Q: What does r2SCANh give for Hg4SeTe4Zn (space group I-4m2, no. 119)?
A: The calculated lowest direct bandgap is 0.195 eV.

Task: estimate the DFT-HSE06 result for Al6P2AsSb3 (space group P3m1) (+3% biaxial strain in the (11-20) plane).
Answer: calculated lowest direct bandgap 0.701 eV, total energy per atom referenced to zero strain 19.87 meV per atom and average in-plane stress (tensile positive) 4.027 GPa

Task: estimate the r2SCANh+SOC result for GeH2F2 (space group C2/m).
Answer: calculated lowest direct bandgap 4.756 eV

Q: What does B3PW91 give for CdF6Tl2Zn (space group P4/mmm, no. 123) (at 2 GPa)?
A: The calculated lowest direct bandgap is 5.542 eV.

Task: estimate the HISS result for Cu2Lu2PbS6Sr (space group Amm2, no. 38) (+0.75% uniaxial strain along [100]).
Answer: calculated lowest direct bandgap 3.123 eV and m_h* (harmonic average over directions) 1.425 m_e

Task: estimate the CAM-B3LYP result for Cd4HgSSe4 (space group Imm2, no. 44).
Answer: calculated lowest direct bandgap 3.541 eV

Task: estimate the DFT-PBEsol result for double perovskite La2NaO6Ta (-1.5% biaxial strain in the (001) plane, other dimensions held).
Answer: calculated lowest direct bandgap 4.168 eV

Q: What does DFT-HSE06 give for CdCu2SnTe4 (space group I-42m, no. 121) (+3% uniaxial strain along [100])?
A: The calculated lowest direct bandgap is 0.590 eV.

Task: estimate the DFT-HSE06 result for lanthanum fluoride sulfide (LaSF) (space group R-3m, no. 166).
Answer: calculated lowest direct bandgap 4.080 eV
In experiments on LaSF (P4/nmm), the band gap is 2.8 eV (optical absorption edge).

Q: What does DFT-r2SCAN give for F6In2Ti (space group C2/m, no. 12)?
A: The calculated lowest direct bandgap is 1.555 eV.

Q: What does r2SCAN+rVV10 give for Hf3Se8Zr (space group P-3m1, no. 164) (at 4 GPa)?
A: The calculated lowest direct bandgap is 1.067 eV.

Task: estimate the DFT-HSE06 result for YScO4 (space group Cm) (+0.5% biaxial strain in the (001) plane).
Answer: calculated lowest direct bandgap 5.588 eV, m_h* (harmonic average over directions) 1.789 m_e, total energy per atom referenced to zero strain 0.344 meV per atom and average in-plane stress (tensile positive) 1.374 GPa

Q: What does DFT-HSE06 give for ZnO (space group P3m1) (+3.6% biaxial strain in the (0001) plane, other dimensions held)?
A: The calculated lowest direct bandgap is 2.304 eV and the median energy of optical excitations is 9.321 eV.
In the lab, unstrained ZnO (adamantine, P63mc) shows a band gap of 3.3 eV (300 K).

Q: What does DFT-HSE06 give for zinc telluride (ZnTe) (+3% shear strain between [110] and [001])?
A: The calculated lowest direct bandgap is 2.122 eV.
Experiment gives unstrained ZnTe (zinc blende, F-43m) a band gap of 2.25 eV.

Task: estimate the r2SCAN+D3(BJ) result for Hf3S5Se (space group R3, no. 146).
Answer: calculated lowest direct bandgap 1.808 eV
Experiment gives Hf3S5Se (alloy, P-3m1) a band gap of 1.73 eV (300 K, optical absorption edge).

Task: estimate the r2SCAN+D3(BJ) result for ZrSe3 (space group P21/m) (+1.5% biaxial strain in the (001) plane).
Answer: calculated lowest direct bandgap 1.084 eV